MnHfO₄ (#13), pH: 1 by a Pourbaix diagram (r2SCAN+U, with tabulated energies of ions and oxides) → maximum aqueous decomposition free energy ΔG_pbx between 1.23 and 1.8 V at pH 1 0.17 eV/atom, maximum fraction of atoms other than O and H dissolved or released as gas at pH 1 between 1.23 and 1.8 V 50 %, volume of O-bearing solid corrosion products normalised to the parent volume where the parent is least stable in the 1.23 to 1.8 V window at pH 1 0.6